Calculated properties

MoCrV8 (#12), cell parameters taken from TaV8Mo / HSE06 hybrid DFT / calculated Eg: 0.00 eV
Cu2AgLa8(010) (#12), 7.7-Å-thick slab / N12 / calculated Eg: 0.00 eV
Rh4ThB4 (#137) / DFT (PBEsol) / calculated Eg: 0.00 eV [experimental value: band gap 0 eV (B4CeCo4 type, a metal, no gap)]
Ca6Si6O19H2 (#2) / HSE06 hybrid DFT / calculated Eg: 6.25 eV
IrSb2(001) (#14), 9.1-Å-thick slab / N12-SX / calculated Eg: 0.00 eV [experimental value: bulk IrSb2 (P21/c): band gap 0.98 eV (polycrystal, from high-temperature transport measurements)]
HfFeNiO5 (#36) / r²SCAN+U / calculated Eg: 0.59 eV
Ni2Ge2TeSe (#4) / HSE06 hybrid DFT / calculated Eg: 0.00 eV
SiGe (#186) / HSE06 hybrid DFT / calculated Eg: 1.11 eV [experimental value: Si0.5Ge0.5 (alloy, amorphous): optical gap 1.43 eV (film, hydrogenated a-Si,Ge:H, about 50 at.% Ge, magnetron sputtered, Tauc plot)]
CrNbMo2W2C6 (#8) / HISS / calculated Eg: 0.00 eV
BaTaS3 (Pnma) / r2SCAN meta-GGA / calculated Eg: 0.00 eV
CsRbCa2H6 (Fm-3m) / HSE06 hybrid DFT / calculated Eg: 4.37 eV
Mn3Na2Cl8 (#12) / HSE06 hybrid DFT / calculated Eg: 5.14 eV
VRh2O6 (#150) / HSE06 hybrid DFT / calculated Eg: 0.15 eV
Mn2LaBaSe5 (#123) / r²SCAN+rVV10 / calculated Eg: 0.00 eV
In2CuLa (#139) / r2SCAN meta-GGA / calculated Eg: 0.00 eV
Ca2PbF8 (C2/m) / HSE06 hybrid DFT / calculated Eg: 4.78 eV